{"formula": "hexagonal PdCuGe", "sg": "P-62m", "xc": "r2SCAN meta-GGA", "D_calc [g/cc]": 9.66, "formation energy ΔEcp relative to the most competing phases [meV per atom]": 84, "cohesive energy of the solid [eV/atom]": 4.15, "total DOS at the Fermi energy [per eV per atom]": 0.42}
{"formula": "tetragonal Ti₂FeIr₂CuGa₂", "sg": "I-4", "xc": "DFT (PBEsol)", "volume per atom [Å^3/atom]": 13.4}
{"formula": "tetragonal BaSr₂Ga", "sg": "I4/mmm", "xc": "r2SCAN meta-GGA", "cohesive energy of the solid [eV/atom]": 2.33, "D_calc [g/cc]": 3.58}
{"formula": "triclinic NaPr(SeO₄)₂", "sg": "P-1", "xc": "r2SCAN meta-GGA", "effective electron mass at 13° to the [110] direction [m_e]": 0.56, "electron effective mass along a direction 13° from [001] [m_e]": 0.62, "effective electron mass at 15° to the [1−10] direction [m_e]": 0.65}
{"formula": "orthorhombic Ta(O₂)F₅", "sg": "Imm2", "xc": "r2SCAN+rVV10", "theoretical Eg [eV]": 3.29}
{"formula": "Gd2SnI2", "sg": "P-3m1", "xc": "r2SCAN+rVV10", "net magnetization [μ_B/atom]": 0.00}
{"formula": "GeSe2", "sg": "Fdd2", "xc": "r2SCAN+rVV10", "high-frequency edge of the phonon DOS [1/cm]": 328, "highest zone-center longitudinal optical phonon frequency [1/cm]": 328, "⟨ωph⟩ [1/cm]": 160, "Debye temperature ΘD based on the mean phonon frequency ⟨ω⟩ [K]": 306, "maximum phonon gap [1/cm]": 35, "vibrational energy at 0 K [meV per atom]": 29.7}
{"formula": "BiF3", "sg": "P63/mmc", "xc": "AM05", "strong-absorption onset (α = 10 μm⁻¹) [eV]": 5.239, "optical reflectivity at a wavelength of 589 nm [%]": 12.22, "optical constant n at 589 nm": 2.075, "optical extinction coefficient at a wavelength of 589 nm": 0.000, "optical constant n at 193 nm": 2.517, "optical extinction coefficient at a wavelength of 193 nm": 1.469, "expt.": "BiF3 (phase not stated): refractive index = 1.74 (at 589 nm)"}
{"formula": "cubic Cu(100)/tetragonal LaSF(101) interface, coincidence cell 3", "xc": "r2SCAN+rVV10 with HSE06 band edges", "remark": "this method failed a lab check: a barrier's change between two metals on one substrate", "barrier height ΦBn [eV]": 0.0210, "barrier height ΦBp [eV]": 2.33}
{"formula": "hexagonal ZrAgIn", "sg": "P-6m2", "xc": "r2SCAN meta-GGA", "ρλ along the worst axis [×10⁻¹⁶ Ω m²]": 54.2}
{"formula": "trigonal SrCaZn₂Si₂", "sg": "P-3m1", "xc": "MACE-MPA-0 (machine-learned potential)", "minimum optical phonon frequency ω_min at the Γ point (imaginary modes negative) [1/cm]": 85.95}
{"formula": "Mg3IrIn3Ge2", "sg": "P-62m", "xc": "r2SCAN meta-GGA", "remark": "metallic, and in good metals electrons carry most of the heat", "Pugh's ductility index (B/G)": 2.95, "vl [km/s]": 3.91, "shear wave velocity [km/s]": 1.89, "vm [km/s]": 2.13, "T_Debye [K]": 232, "minimum lattice thermal conductivity κ_min [W/(m K)]": 0.57}
{"formula": "monoclinic PdAg₈Au₃", "sg": "P2/m", "xc": "r2SCAN meta-GGA", "electronic density of states at the Fermi level N(EF) [per eV per atom]": 0.25}
{"formula": "orthorhombic CoAl₃", "sg": "Pnma", "xc": "r2SCAN meta-GGA", "reflectance at 450 nm [%]": 50, "reflectance at 550 nm [%]": 48, "reflectance at 633 nm [%]": 47, "reflectance at 650 nm [%]": 48}
{"formula": "tetragonal Na₂Fe₂OSe₂", "sg": "I4/mmm", "case": "all spins aligned parallel", "xc": "r2SCAN meta-GGA", "density of states within about 0.4 eV of the Fermi energy [states/eV per atom]": 0.301, "spin polarization near EF [%]": -77.94, "largest local magnetic moment (spin contribution) [Bohr magnetons]": 3.511, "expt.": "Na2Fe2OSe2 (I4/mmm): ordered moment = 3 μB (powder, for Fe, 57Fe Mössbauer hyperfine field extrapolated to 0 K)"}
{"formula": "monoclinic Cs₂TiSe₄", "sg": "C2/m", "xc": "r2SCAN+rVV10", "ΔEf [eV/atom]": -1.27}
{"formula": "rhombohedral CsAg₂GaF₆", "sg": "R-3", "xc": "r2SCAN shifted to the HSE06 gap", "direct-transition absorption onset at α = 1 × 10⁴ cm⁻¹ [eV]": 4.85, "theoretical absorption onset relative to the band gap [eV]": 0.55, "direct-transition absorption onset at α = 10 × 10⁴ cm⁻¹ [eV]": 7.34, "direct-transition absorption coefficient α(589 nm) [per μm]": 0.00, "ideal solar cell efficiency for a 0.5 μm thick absorber with direct absorption only [%]": 0.0}
{"formula": "orthorhombic FrBaPS₄", "sg": "Pnma", "xc": "r2SCAN+rVV10", "E above hull [meV per atom]": 0.0, "D_calc [g/cc]": 4.28, "energy of formation including the spin-orbit interaction [eV/atom]": -1.436}
{"formula": "monoclinic CaSi₄O₉", "sg": "C2", "xc": "r2SCAN meta-GGA", "D_calc [g/cc]": 3.32, "formation energy ΔEcp relative to the most competing phases [meV per atom]": 62, "cohesive energy of the solid [eV/atom]": 6.36}
{"formula": "GaAs₀.₀₇₃N₀.₉₂₇", "sg": "F-43m", "case": "statistically disordered mixed crystal", "xc": "r2SCAN meta-GGA", "ΔEf [eV/atom]": -0.54}
{"formula": "Pt8GaAl2", "sg": "Immm", "xc": "r2SCAN meta-GGA", "Drude plasma frequency [eV]": 4.36, "root-mean-square Fermi velocity [×10⁵ m/s]": 5.25, "ρλ [×10⁻¹⁶ Ω m²]": 14.7, "smallest intraband plasma frequency [eV]": 3.97, "Drude plasma energy (maximum over directions) [eV]": 5.01, "ρλ product along the best axis [×10⁻¹⁶ Ω m²]": 11.9}
{"formula": "monoclinic Sr₂Sc₂O₅(001) surface", "sg": "C2/m", "case": "slab thickness = 11.1 Å", "xc": "HSE06 hybrid DFT", "theoretical Eg [eV]": 4.59}
{"formula": "rhombohedral Zr₃Ru₄Sn", "sg": "R-3m", "xc": "r2SCAN meta-GGA", "occupation n_5p per Sn atom": 2.8, "centre of gravity of the occupied Sn 5p states with respect to the top of the valence band [eV]": -4.13}
{"formula": "Na2PdTe2", "sg": "Cmc21", "xc": "r2SCAN+rVV10 shifted to the HSE06 gap", "refractive index n (λ → ∞)": 3.03, "high-frequency relative permittivity": 9.19, "optical constant n at 589 nm": 3.74, "static electronic birefringence": 0.945, "optical birefringence at 589 nm": 1.337, "direct-transition absorption onset at α = 1 × 10⁴ cm⁻¹ [eV]": 1.64}